At the r2SCAN level, MnRhSi (P-62m, no. 189) shows an interband contribution to ε_2 at 0.5 eV of 32, an interband contribution to ε_2 at 0.75 eV of 21, an interband contribution to ε_2 at 1 eV of 27, an interband contribution to ε_2 at 1.25 eV of 25, an interband contribution to ε_2 at 1.5 eV of 24 and an interband contribution to ε_2 at 2 eV of 16.
At the r2SCAN+U level, Ba2V3O9 (P21, no. 4) shows a net magnetization of 0.00 μB/atom.
According to PBEsol, VMnPt4Al2 (P4mm, no. 99) (+2.25% shear, axes [100] and [001]) has an average DOS within approximately ±0.4 eV of the Fermi level of 0.684 states/eV per atom, a maximum local spin moment of 3.594 μ_B, a strain energy of 2.029 meV per atom and a shear stress σ_s of 2.045 GPa.
According to PET-MAD-S 1.6+D3(BJ) (machine-learned potential), KBeAs (P-6m2, no. 187) has a Hill-averaged shear modulus G_H of 34.94 GPa, a VRH Young's modulus of 83.14 GPa, an elastic stiffness constant C11 of 130.6 GPa, an elastic stiffness constant C12 of 24.33 GPa, an elastic stiffness constant C13 of 10.19 GPa and an elastic stiffness constant C33 of 72.03 GPa.
At the r2SCAN level, the Sr–Al complex (Sr_Hf–Al_Hf) in polar orthorhombic HfO2 (Pca21, no. 29) (remark: the host may rearrange around Al_Hf–Sr_Hf(0); the host may rearrange around Al_Hf–Sr_Hf(-1)) shows an ε(1-/0) − E_v of 0.18 eV.
According to PET-OMat-S (machine-learned potential), TiMo4 (R-3m, no. 166) (lattice fixed to that of CrMo4) has a lowest Γ-point phonon frequency excluding acoustic modes (imaginary reported as negative) of 209.0 cm-1.
According to r2SCAN+SOC, electrons in RbZn4(BO3)3 (P2/c, no. 13) has a maximum PF/τ at 300 K of 2.9 ×10¹⁰ W/(m K² s), a maximum PF/τ at 600 K of 8.1 ×10¹⁰ W/(m K² s) and a maximum PF/τ at 900 K of 14 ×10¹⁰ W/(m K² s).
At the r2SCAN+rVV10 level, P3BrCl14 (I4/m, no. 87) shows an electron density-of-states effective mass of 1.3 mₑ, an effective DOS N_c (T = 300 K) of 3.8e+19 per cm³, a gap to the next-higher conduction band of 0.38 eV, a m_h* of 13 mₑ, a hole DOS effective mass of 21 mₑ and an effective density of states in the valence band at 300 K of 2.4e+21 per cm³.
According to r2SCAN with HSE06 band edges, a Mg-on-Al antisite defect in T2-MgAl2C2 (remark: further charges may be stable) has an ε(1-/0) − E_v of 0.24 eV and an E_c − ε(1-/0) of 2.25 eV.
According to PBEsol, a neutral Pt monovacancy in Sc2Rh4Pt2B (I4/mmm, no. 139) (supercell size: 36 atoms) has an average DOS within approximately ±0.4 eV of the Fermi level of 0.660 states/eV per atom.
At the optPBE-vdW level, CuAl5 (C2/m, no. 12) shows a computed bandgap energy of 0.00 eV.
According to r2SCAN, CaCuGaGe2 (I-4m2, no. 119) has a Fermi-level DOS projected onto Ca 3d orbitals (per eV per Ca atom) of 0.15, a Fermi-level DOS projected onto Cu 3d orbitals (per eV per Cu atom) of 0.079, a Fermi-level DOS projected onto Ga 4s orbitals (per eV per Ga atom) of 0.11, a Fermi-level DOS projected onto Ga 4p orbitals (per eV per Ga atom) of 0.12, a Fermi-level DOS projected onto Ge 4s orbitals (per eV per Ge atom) of 0.059 and a Fermi-level DOS projected onto Ge 4p orbitals (per eV per Ge atom) of 0.18.
According to PET-OMAD-S (machine-learned potential), CaMgPd2Si2 (P-3m1) (+0.5% uniaxial strain along [11-20]) has a strain energy of 0.232 meV per atom and a uniaxial stress σ (positive in tension) of 0.885 GPa.
According to r2SCAN+rVV10, In2SnGeTe4 (P2/m, no. 10) has a stiffness matrix element C44 of 27.5 GPa, a stiffness matrix element C55 of 28.3 GPa, a stiffness matrix element C66 of 20.6 GPa, a stiffness matrix element C15 of -10.0 GPa, a stiffness matrix element C25 of 9.1 GPa and a stiffness matrix element C35 of -0.5 GPa.
At the r2SCAN level, Rb2TcF7 (Pmmn, no. 59) shows a ΔE_hull of 0.0 meV per atom, a cohesion energy of 4.11 eV per atom and a D_calc of 3.70 g/cm^3.
At the r2SCAN with HSE06 band edges level, a substitutional As impurity at the Si site in HP2-SiS2 (4e site (0.2, 0.13, 0.66)) shows a ZPL energy for hole capture by the -1 charge state of 2.13 eV, a lattice relaxation energy for hole capture by the -1 charge state of 0.53 eV, a mean phonon energy ħω for hole capture at q = -1 of 37 meV, a Huang–Rhys factor S (lower bound, hole capture, q = -1) of 14.3, a classical hole capture barrier (q = -1) of 1.23 eV and a peak photon energy emitted if hole capture by the -1 charge state is radiative of 1.61 eV.
At the r2SCAN+U+rVV10 shifted to the HSE06 gap level, NiAl2Br8 (C2/c, no. 15) shows a n(0) of 1.86, an optical dielectric constant of 3.44, an index of refraction at 589 nm of 1.90, a Δn (long-wavelength limit) of 0.044, a Δn at 589 nm of 0.053 and an Abbe number of 25.
At the r2SCAN+rVV10 level, Ba2VSe4 (P21/m, no. 11) shows a K_0 of 31 GPa.
At the r2SCAN level, Ruddlesden-Popper SrLa2Al2O7 shows an electron effective mass m* of 0.94 mₑ.
According to r2SCAN+SOC, electrons in ZrNbO4F (P2221, no. 17) has a Seebeck coefficient (1e+18 cm⁻³ doping, 600 K) of -733 μV/K, a Seebeck coefficient (1e+19 cm⁻³ doping, 600 K) of -535 μV/K, a Seebeck coefficient (1e+20 cm⁻³ doping, 600 K) of -337 μV/K and a Seebeck coefficient (1e+21 cm⁻³ doping, 600 K) of -151 μV/K.
According to r2SCAN+SOC, electrons in Sr2Mg3H10 (C2/m) has a Seebeck coefficient (1e+18 cm⁻³ doping, 300 K) of -514 μV/K, a Seebeck coefficient (1e+19 cm⁻³ doping, 300 K) of -319 μV/K, a Seebeck coefficient (1e+20 cm⁻³ doping, 300 K) of -137 μV/K and a Seebeck coefficient (1e+21 cm⁻³ doping, 300 K) of -38 μV/K.
At the r2SCAN with HSE06 band edges level, a substitutional As impurity at the Se site in Sc2Se3 (Fddd, no. 70) (32h site at (0.12, 0.37, 0.21), under the most favorable growth conditions for the defect) (remark: further charges may be stable) shows a defect formation energy at the valence band maximum (q = +3) of 1.44 eV, a defect formation energy at the valence band maximum (q = +2) of 1.52 eV, a defect formation energy at the valence band maximum (q = +1) of 1.64 eV, a defect formation energy at the valence band maximum (q = 0) of 1.37 eV and a defect formation energy at the valence band maximum (q = -1) of 1.74 eV.
According to r2SCAN, CaCr2S4 (Imma, no. 74) has a modulus of elasticity in shear of 48.2 GPa, a modulus of elasticity of 118 GPa, a Poisson ratio of 0.23, a D_calc of 3.31 g/cm^3, a bulk modulus under hydrostatic loading of 71.8 GPa and a universal anisotropy factor A_U of 0.41.
At the r2SCAN level, a film of Ru2Si on Si(111), with interfacial Ag shows an interface energy of 0.38 J/m².
According to HSE06, Ba2BiBr (R-3m, no. 166) has a K_0 of 20 GPa.
At the r2SCAN level, the (10-11) surface plane of GaAlO3 (R32, no. 155) (top layer O, then Al, from the bulk band edges) shows a surface electron affinity χ of 3.46 eV.
According to r2SCAN, YRu3B2 (P6/mmm) has an EPC constant λ of 0.66, a partial λ of the lowest three phonon branches relative to λ_tot of 44 %, a T_c of 3.4 K, an anisotropic T_c of 5.2 K, a Tc (McMillan) of 3.9 K and a superconducting transition temperature from the Allen–Dynes formula of 4.0 K. Experiment gives it an electron–phonon coupling constant of 0.35 (polycrystal, by McMillan's formula, inverted McMillan formula) and a superconducting temperature of 0.71 K (from the heat capacity, on a polycrystal).
At the r2SCAN+rVV10 level, PSe (C2/m, no. 12) (absolute temperature 300 K) shows a median v_g of heat-carrying phonons along the κ_max direction of 2.4 km/s and a median lifetime of heat-carrying phonons along the direction of highest thermal conductivity of 7.3 ps.
According to r2SCAN, Mo6Fe3PtN2 (P21, no. 4) has a Mo–N nearest-neighbor distance of 2.08 Å, a distance between nearest iron atoms of 2.41 Å and a Fe–Pt nearest-neighbor distance of 2.54 Å.
According to r2SCAN, IrPd4Pt15 (P4/mmm, no. 123) has a μ_0M of 0.15 T and a P(E_F) of -8 %.
According to r2SCAN+rVV10, CsRb2NpBr8 (P2/m, no. 10) has a net magnetization of 0.00 μB/atom.
At the r2SCAN with HSE06 band edges level, interstitial O in cubic Ag2O shows a no. of unpaired e⁻ (charge +1) of 1, a no. of unpaired e⁻ (charge 0) of 0.00 and a no. of unpaired e⁻ (charge -1) of 1.